r2SCAN predicts that Mg2Zn17 (R-3m) has a reflectance (450 nm) of 80 %, a reflectance (550 nm) of 79 %, a reflectance (633 nm) of 78 % and a reflectance (650 nm) of 78 %.
SCAN gives LaAu (Pnma) a lattice constant a of 7.613 Å, a lattice constant b of 4.826 Å and a lattice constant c of 5.894 Å. In the lab, it shows a = 7.605 Å (single crystal, 295 K, single-crystal X-ray diffraction, on the paper's own axes).
r2SCAN+rVV10 predicts that Ba4Au2AsP (P2/m) has a rms displacement along one axis at 298 K (Ba) of 0.122 Å, a rms displacement along one axis at 298 K (Au) of 0.152 Å, a rms displacement along one axis at 298 K (As) of 0.127 Å and a rms displacement along one axis at 298 K (P) of 0.126 Å.
r2SCAN+rVV10 gives K2NaH2IO6·4H2O (P-1) a quadrupole coupling size (I) of 138 MHz and a highest NQR line (I) of 36.9 MHz.
r2SCAN gives LiAgTcF6 (P-31c) an electrons per atom (filled shells, Ag 4d) of 9.9, a band centre from the valence band top (filled shells, Ag 4d) of -0.79 eV, an electrons per atom (filled shells, Tc 4d) of 4.5, a band centre from the valence band top (filled shells, Tc 4d) of -3.61 eV, an electrons per atom (filled shells, F 2p) of 5.6 and a band centre from the valence band top (filled shells, F 2p) of -4.58 eV.
r2SCAN predicts that Fe2Rh3Cu (P-3m1) has a site moments (Cu) of 0.09 μB.
HSE06 gives TaFe4Zn (F-43m) a magnetic moment of 1.4 μB/atom.
HSE06 gives the (110) surface plane of Zr3PtN (Cmcm) (9.6 Å thick film) (remark: doubtful: it includes the strain energy of another functional's geometry) a surface energy of 2.1 J/m2.